Simulation summary

Zn2GaO2N (Cmc21) by GW (G₀W₀@r²SCAN) => calculated band gap 2.99 eV
MgHgZn2S4 (P3m1) by HSE03 => calculated band gap 1.81 eV
La5Ge2Te2 (Cmce) by r²SCAN+rVV10 => nearest neighbours (La–Ge) 3.07 Å, nearest neighbours (La–Te) 3.25 Å
C10H11ClN3O4P (P-1) by r²SCAN+rVV10 => energy above hull 351 meV/atom, cohesive energy 4.78 eV/atom, density 1.60 g/cm³
amorphous InGaZnO4, O vacancy, mean over sites by HSE06 (remark: this method missed its lab check; a learned potential made the glass; only 4 of 12 sites gave a value) => vertical level above valence band (charge +1 to +2) 1.65 eV, vertical level below conduction band (charge +1 to +2) 1.09 eV
Zr2TiNbN4 (I4/mmm) by PBEsol => bulk modulus 289 GPa
RbFeCrS3 (P21/m) by r²SCAN => formation energy -1.05 eV per atom
Ba3Gd2O7 (I4/mmm) by r²SCAN => magnetic moment 1.00 μB per atom
BaSr4Pd (C2/m) by r²SCAN => states at the Fermi level 0.67 per eV per atom
Ruddlesden-Popper strontium orthostannate (I4/mmm), hole transport by HSE06 + SOC => highest power factor over relaxation time (300 K) 14 ×10¹⁰ W/(m K² s), highest power factor over relaxation time (600 K) 23 ×10¹⁰ W/(m K² s), highest power factor over relaxation time (900 K) 30 ×10¹⁰ W/(m K² s)
Sc2GeSe (Cmcm) by SOGGA11 => formation energy -1.42 eV per atom
Ta3VCr8 (P3m1) by r²SCAN => plasma frequency 3.01 eV, rms Fermi velocity 2.38 ×10⁵ m/s, resistivity times mean free path 13.7 ×10⁻¹⁶ Ω m², lowest plasma frequency 2.96 eV, highest plasma frequency 3.11 eV, resistivity times mean free path along best axis 11.6 ×10⁻¹⁶ Ω m²
LaYGeS (R3m) by HSE06 => calculated band gap 0.00 eV
LaNiSi (P21/c) by r²SCAN => plasma frequency 2.56 eV, rms Fermi velocity 2.69 ×10⁵ m/s, resistivity times mean free path 21.9 ×10⁻¹⁶ Ω m², lowest plasma frequency 2.26 eV, highest plasma frequency 2.90 eV, resistivity times mean free path along best axis 17.4 ×10⁻¹⁶ Ω m²
Sb2S2Te (R3m), sheet, 1 layer by vdW-DF3-opt2 => cleavage energy 0.39 J/m²
Rb3TlO2 (Pmmn) by r²SCAN+rVV10 => mean Bader charge (Rb) 0.78 e, mean Bader charge (Tl) 0.31 e, mean Bader charge (O) -1.32 e
antifluorite sodium telluride by r²SCAN+rVV10 => cohesive energy 2.69 eV per atom; vs observed: cohesive energy = 2.52 eV per atom (heats of formation)
Mn3OF5 (P1) by r²SCAN+U => calculated least direct gap 0.71 eV
ZnGaSnBi3 (Imm2) by r²SCAN+rVV10 => magnetic moment 0.00 μB per atom
InTe (indium monotelluride) (P63/mmc) by r²SCAN+rVV10 => bulk modulus 23 GPa; vs observed: InTe (I4/mcm): bulk modulus = 28.7 GPa (high-pressure diffraction)
Au4Zn (I4/m) by r²SCAN => interband ε2 (3 eV) 8.6, interband ε2 (5 eV) 4.0
OsSbTe (P21/c) by r²SCAN+rVV10 => lattice thermal conductivity along a at 300 K by the Boltzmann equation in r2SCAN 22.43 W/(m K), lattice thermal conductivity along b at 300 K by the Boltzmann equation in r2SCAN 21.98 W/(m K), lattice thermal conductivity along c at 300 K by the Boltzmann equation in r2SCAN 22.52 W/(m K), free path beyond which half of the heat is carried at 300 K by the Boltzmann equation in r2SCAN 90.2 nm, mean lattice thermal conductivity with one isotope of each element at 300 K by the Boltzmann equation in r2SCAN 23.34 W/(m K), share of the heat-carrying phonons' scattering that is by four-phonon collisions at 300 K by the Boltzmann equation in r2SCAN 3.3 %
Ba3CaHf2S8 (P-3m1) by PBEsol => calculated smallest direct gap 2.073 eV
In3Ga2AsSb4 (R3m), -0.75% uniaxial strain along [0001] by r²SCAN => volume 31.2 Å³ per atom
fcc calcium (Fm-3m) by r²SCAN => bulk modulus 18 GPa; vs observed: bulk modulus = 17.4 GPa (isothermal, piston-cylinder compression)
SrPtBi (P-6m2) by r²SCAN+rVV10 => states at the Fermi level per eV per atom of its element (Sr 4d) 0.24, states at the Fermi level per eV per atom of its element (Pt 5d) 0.31, states at the Fermi level per eV per atom of its element (Bi 6s) 0.027, states at the Fermi level per eV per atom of its element (Bi 6p) 0.63
CeTe2Br2 (C2/m) by r²SCAN+rVV10 => hole mass (at 3° from [101]) 2.4 m_e, hole mass (at 3° from [10−1]) 6.8 m_e, hole mass (along b) 11 m_e
Y3NiIr (C2/m) by r²SCAN => elastic constant (C11) 118 GPa, elastic constant (C12) 66.6 GPa, elastic constant (C13) 53.6 GPa, elastic constant (C22) 103 GPa, elastic constant (C23) 62.7 GPa, elastic constant (C33) 88.7 GPa
ZrSnSSe3 (Cm), +1.6% biaxial strain in the (100) plane, other dimensions held by r²SCAN+D3(BJ) => density of states within about 0.2 eV of the Fermi level 0.143 states/eV per atom, energy relative to the unstrained cell 5.148 meV/atom, mean in-plane stress, positive in tension 1.948 GPa
Mg2HgO3 (P-3m1) by HSE06 => calculated least direct gap 2.41 eV, calculated band gap with spin-orbit coupling 1.98 eV
Ca4SeS3 (P2/c) by r²SCAN shifted to the HSE06 gap => onset of direct absorption at 1 per μm 4.07 eV, calculated onset above band gap 0.82 eV, onset of direct absorption at 10 per μm 4.20 eV, direct absorption at 589 nm 0.00 per μm, efficiency of an ideal solar cell 0.5 μm thick by direct absorption 0.1 %
Ca6SnGe2 (Immm) by r²SCAN => electrons outside the atoms per formula unit 0.76